Q: What does r²SCAN give for Cu2RhTiO6 in P1?
A: The volume is 10.4 Å³/atom.

Task: estimate the r²SCAN+rVV10 result for SiP$_{2}$Se$_{6}$ in R3, #146.
Answer: gap slope with pressure 9.7 meV/GPa, calculated gap slope with log volume -0.21 eV, calculated least direct gap slope with log volume 0.17 eV and hydrostatic bulk modulus 21.7 GPa

In experiments on Cu2ZnSnSe4 (I-4), the formation enthalpy is -392 kJ/mol (calorimetry of direct synthesis from the elements).
Task: estimate the vdW-DF-cx result for Cu2ZnSnSe4 in I-42m.
Answer: formation energy -0.34 eV/atom

Q: What does r²SCAN + SOC give for electron carriers in ZnBeS$_{2}$ in Cm, #8?
A: The Seebeck coefficient at 600 K (doping 1e+18 per cm³) is -574 μV/K, the Seebeck coefficient at 600 K (doping 1e+19 per cm³) is -377 μV/K, the Seebeck coefficient at 600 K (doping 1e+20 per cm³) is -194 μV/K and the Seebeck coefficient at 600 K (doping 1e+21 per cm³) is -61 μV/K.

Task: estimate the r²SCAN result for Zn3WN4 in Pmn21.
Answer: mean linear thermal expansion (100 K) 1.5 ppm/K, mean linear thermal expansion (200 K) 3.9 ppm/K, mean linear thermal expansion (300 K) 5.3 ppm/K, mean linear thermal expansion (400 K) 6.1 ppm/K, mean linear thermal expansion (500 K) 6.5 ppm/K and mean linear thermal expansion (700 K) 6.9 ppm/K

Task: estimate the r²SCAN+rVV10 result for TaTe5 in Cmcm.
Answer: elastic constant (C44) 2.4 GPa, elastic constant (C55) 16.5 GPa and elastic constant (C66) 9.8 GPa

Task: estimate the r²SCAN+rVV10 result for Cs$_{4}$AgAuSb$_{2}$ in C2/m, #12.
Answer: distance to the next valence band 0.28 eV

Q: What does HSE06 give for the (001) surface of AsSe2 in C2 (ending in Se over Se and As, from the bulk band edges)?
A: The surface ionization energy is 5.48 eV.

Task: estimate the r²SCAN+rVV10 result for CsHIBr in Pm, #6.
Answer: nearest neighbours (H–Br) 1.62 Å, nearest neighbours (H–I) 2.02 Å and nearest neighbours (Cs–Br) 3.72 Å

In experiments on unstrained BeO (hexagonal, P63mc), the refractive index is 1.719 (293 K). In experiments on unstrained BeO (wurtzite, P63mc), the exciton binding energy is 175 meV.
Q: What does HSE06+BSE give for β-beryllium oxide ((001) biaxial strain, ε = +1.2%)?
A: The binding energy of the lowest direct exciton is 0.726 eV and the refractive index at 589 nm with excitons is 1.756.

Q: What does r²SCAN + SOC give for CsB7O10(OH)2 in C2/c?
A: The valence spin splitting is 0.00 meV, the valence spin splitting coefficient α is 0.00 eV Å, the conduction spin splitting is 0.00 meV and the conduction spin splitting coefficient α is 0.00 eV Å.

Q: What does r²SCAN give for Ti$_{5}$RhSb$_{2}$ in I4/mcm, #140?
A: The field gradient Vzz (Rh) is -5.76 ×10²¹ V/m², the field gradient's asymmetry (Rh) is 0.00, the field gradient Vzz (Sb) is 13.8 ×10²¹ V/m², the field gradient's asymmetry (Sb) is 0.77, the quadrupole coupling size (Sb) is 181 MHz and the highest NQR line (Sb) is 49.9 MHz.